Simulation summary

| Formula | Symmetry | Case | Method | V/N [Å³ per atom] | experiment |
|---|---|---|---|---|---|
| La2NCl | R-3m | - | PBEsol | 21.0 | - |
| C16H18N2S2 | P21/c | - | r2SCAN+rVV10 | 9.8 | - |
| Ti₂GeSi | Amm2 | - | AM05 | 16.8 | - |
| CoSb₃ | Im3̄ | - | r2SCAN+D3 | 22.8 | volume 23.69 Å³/atom (diffraction) |
| GaLuO₃ | P6₃/mmc | - | r2SCAN | 11.9 | - |
| Be₃ZnSe₄ | I4̄2m | - | r2SCAN | 18.5 | - |
| CrTi₂Zr₂N₅ | Cm | spins 120° spiral | r2SCAN | 10.4 | - |
| PmSO₄F | Pnma | - | r2SCAN | 14.2 | - |
| TaAuZn4 | P6/mmm | - | r2SCAN | 15.2 | - |
| C₆F₂N₄S₂ | P2₁/c | at 6 GPa | rVV10 | 11.3 | - |
| AlGaB₃N₅ | R3m | at 5 GPa | PBEsol | 7.7 | - |
| AlFeNa₂Si₄O₁₂ | C2 | - | r2SCAN+U | 10.4 | - |
| Al₉Rh₂La | P6/mmm | - | r2SCAN | 18.4 | - |
| RbPbAs | P63mc | - | r2SCAN+rVV10 | 34.6 | - |
| Cd₄MgSe₅ | I4̄ | - | PBEsol+D3(BJ) | 27.5 | - |
| RhLiRb₂Cl₆ | P3̄m1 | - | r2SCAN+rVV10 | 24.4 | - |
| ZrMg₃ | P6̄m2 | - | PET-OMat-S (machine-learned potential) | 22.5 | - |
| half-Heusler GaPtTa | - | - | PBEsol | 17.9 | - |
| BiNi₂Sc₅ | I4/mcm | no spin | r2SCAN | 20.4 | - |
| MoZn₂YO₆ | P1 | - | r2SCAN | 11.7 | - |
| MoTiP₂ | P3̄m1 | - | r2SCAN | 14.8 | - |
| Co₂Hf₃Si₃ | Cmcm | - | r2SCAN | 15.0 | - |
| SnTaRu₂ | I4/mmm | - | r2SCAN | 16.0 | - |
| Bi₄Cd₅Sr | P3̄m1 | -1% uniaxial strain along [11-20] | PBEsol | 29.9 | - |
| Na2AsS2 | C2/m | - | r2SCAN | 24.1 | - |
| Ti2Ni3Zn | P-3m1 | - | r2SCAN | 12.7 | - |
| Zn₂MgCaO₂S₂ | P3m1 | 2 + 2 superlattice | PBEsol | 15.8 | - |
| Sn₂Cd₃Se₂Te₃ | C2/m | +0.75% biaxial strain in the (001) plane | PBEsol | 26.9 | - |
| Sc2Zn3Al3 | Pmmm | - | r2SCAN | 16.7 | - |
| Mo₆Ta₂Zr | P3̄1m | - | MS1 | 16.5 | - |
| Rb3NpO4 | P2/c | - | r2SCAN+U | 20.1 | - |
| PtNb8S20 | C2/m | - | r2SCAN+rVV10 | 19.8 | - |